When Rb2LaNb2ClO7 (P4/mmm, Z = 1, diffraction) is measured, the cell volume V is 225 Å³.